Calculated properties

compound & space group & case & functional & remark & result & expt. \\
\hline
La4SnBiO & Cmcm & - & r²SCAN+rVV10 & - & elastic modulus c44 24.7 GPa; elastic modulus c55 29.9 GPa; elastic modulus c66 25.0 GPa & - \\
K2Cu2HgCl6 & C2/m, no. 12 & - & r²SCAN+rVV10 & - & me* along b 0.35 m0; out-of-plane (⊥ ab) electron effective mass m* 0.47 m0; electron mass parallel to the a-axis 1.3 m0 & - \\
Na2CuH3 & Cmce, no. 64 & Sm_Na defect, Wyck. 8f, x/a = 0, y/b = 0.05, z/c = 0.15 & DD-RSH-CAM & 4f levels left out & (−1/−2) charge transition level above the VBM 4.40 eV; (−1/−2) charge transition level below the CBM 0.40 eV & - \\
C8H8Cl2CoN4S2 & C2/c, no. 15 & - & r²SCAN+rVV10 & - & opposite-spin valence band edge below the VBM 0.37 eV; opposite-spin CBM relative to the overall CBM 0.27 eV & - \\
NaCl-type ErS & - & - & PBEsol+SOC & not the ground state & net spin moment 1.08 Bohr magnetons per atom & - \\
W2ReS5Te & Cm, no. 8 & - & rev-vdW-DF2 & - & density of states within about 0.4 eV of the Fermi energy 0.336 states/eV per atom & - \\
HfCoRhIn & F-43m, no. 216 & - & r²SCAN & - & real part of the dielectric function at 633 nm 8.0; ε2 at 633 nm 16 & - \\
K2TeBr4I2 & C2/m & (001) surface, 19.3 Å film & r²SCAN & - & surface formation energy 0.07 J/m² & - \\
cubic antiperovskite Ca3BiN & - & hole carriers & r²SCAN + spin-orbit coupling & The undoped crystal's own electrons and holes change the coefficient by 10 μV/K or more up to 10¹⁸ per cm³ at 600 K and up to 10¹⁹ at 900 K, and the second set's often at heavier doping and lower temperature too. Those values hang on the gap, and on giving electrons and holes the same relaxation time. r2SCAN usually makes a gap too narrow. HSE06 gives these bands a gap of 0.63 eV & (S²σ/τ)_max at room temperature 2.9 ×10¹⁰ W/(m K² s); (S²σ/τ)_max at T = 600 K 7.7 ×10¹⁰ W/(m K² s); (S²σ/τ)_max at T = 900 K 14 ×10¹⁰ W/(m K² s) & - \\
Ta2O5 & Cmcm & - & r²SCAN & - & computed electronic band gap 3.64 eV & Ta2O5 (Amm2): band gap = 4.0 eV (powder, diffuse reflectance) \\
anorthite (CaAl2Si2O8) & P-1, no. 2 & Li_Ca defect, lattice site 2i, frac. coords [0.19, 0.08, 0.08] & HSE & further charges may be stable & (0/−1) charge transition level above the VBM 0.77 eV; (0/−1) charge transition level below the CBM 5.95 eV & - \\
BeGeN2 & Pna21, no. 33 & - & SevenNet-l3i5 (machine-learned potential) & - & mean atomic volume 9.4 Å3/atom & - \\
BaMgGa & Pnma, no. 62 & - & r²SCAN & - & Ba 5d contribution to N(EF) in states per eV per Ba atom 0.93; Ga 4s contribution to N(EF) in states per eV per Ga atom 0.026; Ga 4p contribution to N(EF) in states per eV per Ga atom 1.66 & - \\
Co2Pd2Pt3 & C2/m, no. 12 & - & r²SCAN & - & modulus of rigidity (G) 80.0 GPa; Young's modulus 214 GPa; Poisson's ratio (μ) 0.34; ρ 15.3 g/cc; bulk modulus (K) 216 GPa; universal anisotropy index (5G_V/GR + KV/KR − 6) 0.90 & - \\
BaLaAlSe4 & P21/m, no. 11 & - & r²SCAN+rVV10 & has imaginary modes & wavenumber of the most imaginary phonon mode -41 cm^-1; high-frequency edge of the phonon DOS 416 cm^-1; highest LO phonon frequency at Γ 416 cm^-1 & - \\
BaLuO2Cl & P4mm & - & GGA-PBEsol & - & bulk modulus B 52 GPa & - \\
Dy3NiGaS7 & P63, no. 173 & - & r²SCAN & - & hole eff. mass (ab plane) 1.9 m0; hole eff. mass (c direction) 4.1 m0 & - \\
TlThF5 & P21/c, no. 14 & - & r²SCAN shifted to the HSE06 gap & - & n(0) 1.72; ion-clamped dielectric constant 2.95; refractive index n (λ = 589 nm) 1.74; birefringence Δn at long wavelengths 0.014; birefringence at a wavelength of 589 nm 0.019; Abbe coefficient 43 & - \\
Sc3MnC4 & Immm, no. 71 & - & r²SCAN & - & ρ 4.33 g/cc; E_coh 6.28 eV per atom; total density of states (TDOS) at EF 0.245 per eV per atom & - \\
MoN & P63/mmc, no. 194 & +2.4% biaxial strain in (11-20), no Poisson relaxation & GGA-PBEsol & - & min. optical phonon freq. at Γ (imag. as negative) 96.12 cm^-1 & - \\
Mn2HfO6 & Pbcn, no. 60 & - & r²SCAN+U & - & ρ 7.25 g/cc & - \\
Li2PdPt & R3m, no. 160 & - & r²SCAN & - & modulus of rigidity (G) 44 GPa; Young's modulus 117 GPa & - \\
TaS & R-3m, no. 166 & - & r²SCAN & - & density of states within about 0.2 eV of the Fermi energy 0.856 states/eV per atom; avg. Fermi velocity vF 5.283 10⁵ m/s & - \\
Cs2Pt(CN)4Br2 & C2/c, no. 15 & - & HSE & - & computed direct band gap 3.64 eV; computed fundamental gap including spin–orbit effects 3.41 eV; computed direct band gap with SOC 3.55 eV & - \\
NiZr2N2 & I4/mmm, no. 139 & - & r²SCAN & - & Zr NQCC (absolute value) 15.8 MHz; frequency of the uppermost Zr NQR line 4.74 MHz; EFG Vzz (N) 2.39 ×10²¹ V/m²; EFG asymmetry (N) 0.00; N NQCC (absolute value) 1.18 MHz; frequency of the uppermost N NQR line 0.886 MHz & - \\
Ag2CdSiSe2S2 & C2 & - & r²SCAN shifted to the HSE06 gap & - & real part of the refractive index for E ∥ b at 589 nm 2.68; refractive index n for 589 nm light polarised at 21° to the c axis 2.68; index of refraction at 589 nm along a principal axis tilted 46° from a 2.76 & - \\
CaAgO2 & Cmme, no. 67 & - & r²SCAN & - & mean Bader charge on silver atoms 0.83 e; mean Bader charge on calcium atoms 1.57 e; mean Bader charge on oxygen atoms -1.20 e & - \\
GdFe4B & P6/mmm, no. 191 & - & r²SCAN & - & elastic modulus c11 254 GPa; elastic modulus c12 85.7 GPa; elastic modulus c13 87.6 GPa; elastic modulus c33 281 GPa; elastic modulus c44 82.3 GPa & - \\
BaPtNi & Imma, no. 74 & - & HISS+SOC & - & mean atomic volume 19.4 Å3/atom & - \\
Ba3Zn6Si4TeO20 & C2/m & - & r²SCAN & - & modulus of rigidity (G) 46.1 GPa; Young's modulus 121 GPa; Poisson's ratio (μ) 0.32; ρ 5.03 g/cc; bulk modulus (K) 109 GPa; universal anisotropy index (5G_V/GR + KV/KR − 6) 0.16 & Ba3Zn6Si4TeO20 (monoclinic): density = 5.025 g/cm³ (X-ray) \\
LaNbRh2Bi2 & Pmn21, no. 31 & - & r²SCAN & - & mean Bader charge on lanthanum atoms 1.43 e; mean Bader charge on niobium atoms 1.30 e; mean Bader charge on rhodium atoms -1.05 e; mean Bader charge on bismuth atoms -0.31 e & - \\
ordered LiGaSe1.5Te0.5 & C2, no. 5 & - & PET-OMat-S (machine-learned potential) & without LO-TO splitting & ω_max(Γ) 329 cm^-1 & - \\